First-principles data

Within r²SCAN+rVV10, KPdAgAs2 (space group Cmcm) is found to have a density of 6.09 g/cm³, an energy above competing phases of 109 meV/atom, a cohesive energy of 3.24 eV/atom and a states at Fermi level of 0.09 per eV per atom.
Within PET-OMat-S (machine-learned potential), Ta2NbV3N6 (space group P-6, no. 174) is found to have a shear modulus (Hill average) of 157.1 GPa, a Young's modulus (Hill average) of 400.6 GPa, an elastic constant C11 of 471.2 GPa, an elastic constant C12 of 222.5 GPa, an elastic constant C13 of 166.8 GPa and an elastic constant C33 of 624.4 GPa.
β-lead difluoride was studied in DD-r²SCANH with spin-orbit coupling, where its excess of the least direct gap over the band gap by DD-r2SCANH equals 0.13 eV.
Within PBEsol, carborundum (SiC) (space group P3m1, no. 156) (at 2.5 GPa) is found to have a volume of 10.2 Å³/atom. In experiments on SiC (51-layer polytype, R3m) at ambient pressure, the volume is 10.34 Å³/atom (diffraction).
Within DD-r²SCANH, MgB2C2 (space group Pnnm) is found to have a theoretical band gap of 2.35 eV.
KReI6 (space group P-1, no. 2) was studied in r²SCAN+rVV10, where its density equals 5.44 g/cm³, its cohesive energy equals 2.61 eV/atom and its states at Fermi level equals 0.082 per eV per atom.
Na2SnF6 (space group Fddd) was studied in r²SCAN+rVV10, where its theoretical least direct gap equals 6.30 eV.
rubidium thiocyanate (RbSCN) (space group Cm, no. 8) was studied in r²SCAN+rVV10, where its change of the mean refractive index with pressure equals 42.76 10⁻³ per GPa, its largest stress-optic coefficient equals 60.1 per TPa, its largest acousto-optic figure of merit for longitudinal sound equals 46.14 10⁻¹⁵ s³/kg and its largest Brillouin figure n⁷p²/ρv equals 1726.5 10⁻⁹ m² s/kg.
EuRhGa2 (space group Cmcm) was studied in r2SCAN, where its shear modulus equals 26 GPa and its Young's modulus equals 68 GPa.
V_Al× in cubic aluminium arsenide (32-atom cell, As-rich) was studied in LDA (remark: doubtful: it includes the strain energy of another functional's geometry), where its formation energy equals 3.54 eV.
Within r2SCAN, SrMg2Hf3N6 (space group P-3m1) is found to have a density of 8.58 g/cm³, an energy above competing phases of 34 meV/atom and a cohesive energy of 6.04 eV/atom.
Within rev-vdW-DF2, ErHCl (space group R-3m, no. 166) (remark: 4f levels left out) is found to have an exfoliation energy of 14.4 meV/Å², a depth of a free layer's highest filled level below the vacuum's of 3.50 eV, a theoretical excess of a free layer's band gap over the crystal's of 0.00 eV and a step in the vacuum level across a free layer of 0.00 eV.
HfTa2CN2 (space group P3m1, no. 156) was studied in PBEsol, where its lowest optical phonon at the zone centre (negative if imaginary) equals 99.97 cm⁻¹.
Within PBE0, zircon-type ScAsO4 (space group I41/amd) is found to have a theoretical band gap of 6.60 eV.
Tl3MoO4(HSeO3)·2H2O (space group P1) was studied in r²SCAN+rVV10, where its density equals 5.70 g/cm³ and its cohesive energy equals 4.03 eV/atom.
Within r²SCAN+U+rVV10, Ca2Fe2O5 (space group I-42m) is found to have a magnetic moment of 0.00 μB/atom.
CsNa3I4 (space group Pm-3m) was studied in PET-OMAD-S (machine-learned potential), where its shear modulus (Hill average) equals 6.34 GPa, its Young's modulus (Hill average) equals 16.30 GPa, its highest zone-centre vibration of the computed cell equals 127.7 cm⁻¹, its Poisson's ratio (Hill average) equals 0.285, its longitudinal speed of sound in a polycrystal equals 2.430 km/s and its transverse speed of sound in a polycrystal equals 1.333 km/s.
ordered Mg0.5Zn0.5O (space group P-4m2, no. 115) (+1.6% biaxial strain in the (100) plane, other dimensions held) was studied in PBEsol, where its mean distance to the nearest neighbour equals 1.990 Å, its shortest distance from Zn to its first shell of neighbours equals 1.997 Å and its longest distance from Zn to its first shell of neighbours equals 2.001 Å.
Within r²SCANh, HgSi2O5 (space group C2, no. 5) is found to have a volume of 15.9 Å³/atom.
Within r²SCAN, of the electrons alone, Lu2(CN2)Br4 (space group C2/m, no. 12) is found to have a birefringence of 0.264 and a refractive index of 1.843.
Re6Ni7B6 (space group R-3m, no. 166) was studied in r2SCAN, where its volume equals 11.2 Å³/atom.
Within r2SCAN, LiBF4 (space group Cmcm) is found to have a density of 2.59 g/cm³, an energy above competing phases of -80 meV/atom and a cohesive energy of 5.06 eV/atom. When LiBF4 (P3121) is measured, the density is 1.967 g/cm³.
Within r2SCAN, BaB2C4 (space group Ama2, no. 40) is found to have a magnetic moment of 0.00 μB/atom.
AlB2-type VB2 (space group P6/mmm) (at 10 GPa) was studied in LDA, where its density of states within about 0.2 eV of the Fermi level equals 0.368 states/eV per atom, its mean Fermi velocity equals 5.260 10⁵ m/s, its Drude plasma energy (mean over directions) equals 6.396 eV, its Drude plasma energy (in the basal plane) equals 6.107 eV, its Drude plasma energy (along c) equals 6.938 eV and its resistivity times mean free path, ρλ (mean over directions) equals 6.885 10⁻¹⁶ Ω m².
Within HSE06, anti-Ruddlesden–Popper Ca4Bi2O is found to have a theoretical least direct gap of 1.74 eV.
GaB2P3 (space group P3m1, no. 156) was studied in PBE, where its formation energy equals -0.16 eV/atom.
Within r2SCAN, rock-salt lead(II) selenide is found to have a theoretical band gap of 0.67 eV. As measured, it has a band gap of 0.27 eV (approximate).
Within VASP (PBEsol), Be-doped CuAlS2 (10^19.58 cm⁻³) grown at 450 °C with an anion share of 1 and a Cu share of 0.5 is found to have a log10 of the holes per cm³ of 19.54, a log10 of the compensating charge per cm³ of 15.44 and a supersaturation of -0.124 eV.
Within PBEsol, HfTaNb2C4 (space group I-4m2, no. 119) (remark: without LO-TO splitting) is found to have a highest zone-center phonon of 651 cm-1.
Within PBEsol, SrAu (space group Pnma, no. 62) is found to have a formation energy of -0.73 eV/atom.
Within LDA, 2H-YCuO2 (space group P6_3/mmc, no. 194) (at 3 GPa) is found to have a volume of 14.4 Å³/atom.
Within r2SCAN, FeB-type YPt is found to have a density of 10.69 g/cm³, an energy above competing phases of -95 meV/atom, a cohesive energy of 6.25 eV/atom and a states at Fermi level of 0.57 per eV per atom.